Computed values

UTaC2 [I41/amd]
functional: r²SCAN+rVV10
formation enthalpy: -0.49 eV per atom

Bi₂Sb₂S₃ [R3̄m, rhombohedral]
functional: r²SCAN+D3(BJ)
formation enthalpy: -0.34 eV per atom

Pt₄Pd₃Ge [I4/mmm, tetragonal]
functional: DFT-r2SCAN
formation enthalpy: -0.16 eV per atom

MgCa₃Te₄ [Cmmm, orthorhombic]
functional: HSEsol
formation enthalpy: -1.62 eV per atom

NiSr₂BaO₄ [C2/c, monoclinic]
functional: DFT-HSE06
formation enthalpy: -2.31 eV per atom

HfMo2 [I4/mmm]
functional: DFT-r2SCAN
formation enthalpy: -0.12 eV per atom
lab value: HfMo2 (Fd-3m): formation enthalpy = -19.2 kJ/mol (powder, high-temperature direct synthesis calorimetry)

MgRh2Zn3Si2 [P3m1]
functional: DFT-PBEsol
formation enthalpy: -0.49 eV per atom

Sc2NiAuC [P4/mmm]
functional: DFT-r2SCAN
formation enthalpy: -0.64 eV per atom